DFT results

| Crystal | Symmetry | Case | Functional | Remark | Result | expt. |
|---|---|---|---|---|---|---|
| MgGa₂Te₄ | R3, #146 | - | r²SCAN | - | net magnetization 0.00 Bohr magnetons per atom | - |
| KVF₂Cl₂ | P4/mmm, #123 | - | GGA-PBEsol | - | lowest zone-center optical phonon frequency (negative if imaginary) 86.52 1/cm | - |
| Sr₂CaNP | Imma, #74 | at the lattice parameters of Sr₂CaNAs | GGA-PBEsol | - | CBM effective mass 0.18 m₀ | - |
| Al₂O₃ (aluminium oxide) | C2/m, #12 | - | r²SCAN | - | bulk modulus K 173 GPa | Al2O3 (trigonal, R-3c): bulk modulus 253 GPa |
| Ca₂Zn₃Bi₄ | Cmce, #64 | - | r²SCAN+rVV10 | - | d_NN(Zn–Bi) 2.75 angstrom; d_NN(Ca–Bi) 3.30 angstrom | - |
| Ni₈Ge | I4/mmm, #139 | (100) surface plane, top layer a half layer of Ni₂Ge, then 3 Ni | r²SCAN | - | change in distance of the outermost Ge atoms from the slab midplane on relaxation -0.09 angstrom; change in distance of the outermost Ni atoms from the slab midplane on relaxation -0.14 angstrom | - |
| BeO | Pm-3n | at 10 GPa | r²SCAN | - | lowest zone-center optical phonon frequency (negative if imaginary) 325.6 1/cm; Tr(κ_L)/3 at 300 K 70.66 W m⁻¹ K⁻¹; isotropic average of the lattice thermal conductivity tensor at 300 K in the absence of isotopic disorder 70.83 W m⁻¹ K⁻¹ | BeO (P63mc) at ambient pressure: thermal conductivity 210 W/(m K) (300 K) |
| TlCoIrCl₆ | C2, #5 | - | r²SCAN+U+rVV10 | - | d_NN(Ir–Cl) 2.35 angstrom; d_NN(Co–Cl) 2.44 angstrom; d_NN(Tl–Cl) 3.14 angstrom | - |
| Ba2VN3 | Cmce | O on N's site, site 8f at 0 0.1 0.37 | r²SCAN with HSE06 band edges | further charges may be stable | charge-state transition level (0/+) referenced to the VBM 2.33 eV | - |
| MgInF₅ | C2/c, #15 | - | r²SCAN | - | r2SCAN band gap at 300 K 4.35 eV | - |
| CdSnO₃ (cadmium metastannate) | P2₁/m, #11 | - | HSE | - | heat of formation -1.41 eV atom⁻¹ | - |
| Ac₃InGa₅O₁₄ | P321, #150 | - | r²SCAN | - | O 2p PDOS at E_F (states/eV/O atom) 0.70 | - |
| AlN (aluminium nitride) | Fm3̄m, #225 | titanium substituting for aluminum | r²SCAN with HSE06 band edges | - | emission linewidth at 300 K for electron capture by the +1 charge state 0.65 eV | - |
| Na4BiIn3O8 | R-3m | - | r²SCAN | - | density-of-states mass of conduction electrons 0.54 m₀; electron effective density of states (Nc) at 300 K 9.8e+18 cm^-3; ΔE to next CB 1.16 eV; hole effective mass 2.6 m₀; density of states effective mass of holes 9.3 m₀; effective density of states for holes at T = 300 K 7.2e+20 cm^-3 | - |
| Lu2Ni3Si5 | Ibam | - | r²SCAN | - | number of electrons in occupied 5d states per Lu atom 2.5; barycentre of the filled part of the Lu 5d band referenced to the Fermi energy -3.65 eV; number of electrons in occupied 4f states per Lu atom 14; barycentre of the filled part of the Lu 4f band referenced to the Fermi energy -5.08 eV; number of electrons in occupied 3d states per Ni atom 8.9; barycentre of the filled part of the Ni 3d band referenced to the Fermi energy -3.02 eV | - |
| NiAs-type aluminium arsenide | P6₃/mmc, #194 | - | r²SCAN | - | average volume per atom 18.1 Å^3/atom | AlAs (F-43m): volume 22.67 Å³/atom (diffraction) |